DFT results

Crystal  Space group  System  Functional  Remark  Result  measured
amorphous Si40Al33Hf27 oxide  -  -  r2SCAN+rVV10  a learned potential made the glass  density (d) 4.471 g/cm^3; Young's modulus 107.105 GPa; mean number of nearest neighbours around a cation 4.732; average bond length 1.844 Å; formation energy -3.217 eV per atom  -
ordered ZrTiGe₀.₅Si₀.₅  P4mm  neutral point defect Si(Ge), 24-atom cell  PBEsol  -  near-Fermi-level density of states (DOS, window half-width ≈ 0.4 eV) 0.826 states/eV per atom  -
MgNb2O6  P42/mnm  -  r2SCAN + spin-orbit coupling  -  hole-band spin splitting 0.00 meV; valence-band spin-splitting coefficient α 0.00 eV Å; conduction-band spin splitting Δ_c 0.00 meV; coefficient α of the linear-in-k spin splitting in the conduction band 0.00 eV Å  -
cubic Cr₂NiO₄  -  -  LAK  -  incompressibility 189 GPa  Cr2NiO4 (I41/amd): bulk modulus 183 GPa (powder, 300 K, synchrotron XRD in helium-loaded diamond-anvil cell)
a-HfO₂ covered by NiRu  -  -  r2SCAN with HSE06 band edges  a learned potential made the glass; doubtful  p-type Schottky barrier height 3.494 eV  -
Rh(111)/KCl(110) interface  -  -  r2SCAN+rVV10  -  interfacial distance 2.64 Å  -
CLa₄Te  C2/c  -  r²SCAN  -  La 5d PDOS at E_F (states/eV/La atom) 0.80; La 4f PDOS at E_F (states/eV/La atom) 0.073; C 2p PDOS at E_F (states/eV/C atom) 0.13; Te 5s PDOS at E_F (states/eV/Te atom) 0.016; Te 5p PDOS at E_F (states/eV/Te atom) 0.064  -
NpO₃Sr  Imma  -  r2SCAN+U  -  mean atoms-in-molecules (AIM) charge on Sr 1.61 e; mean atoms-in-molecules (AIM) charge on Np 2.47 e; mean atoms-in-molecules (AIM) charge on O -1.36 e  -
MgAu7Ga2Bi2  C2/m  -  r²SCAN  -  free-carrier plasma frequency 5.75 eV; √⟨v_F²⟩ 8.38 ×10⁵ m/s; ρ_0λ product 13.4 ×10⁻¹⁶ Ω m²; minimum unscreened plasma frequency 3.88 eV; ħω_p (max) 6.59 eV; figure of merit ρλ along the optimal transport axis 10.7 ×10⁻¹⁶ Ω m²  -
Ag₂Ba₂NiO₂Se₂  I4/mmm  interstitial Ag diffusion, ion charge: 1, path: the easiest  HSE06 on a learned potential's paths  -  migration energy barrier 0.02 eV  -
silver containing dissolved lead  -  -  r²SCAN  -  stacking-fault energy slope -1.489 mJ/m² per at.%; γ_SFE (pure host metal) 18.212 mJ/m²; solute-induced volume change ΔV per solute atom 10.377 Å^3  -
MgI2  -  sheet  PBEsol  -  EA 2.77 eV  -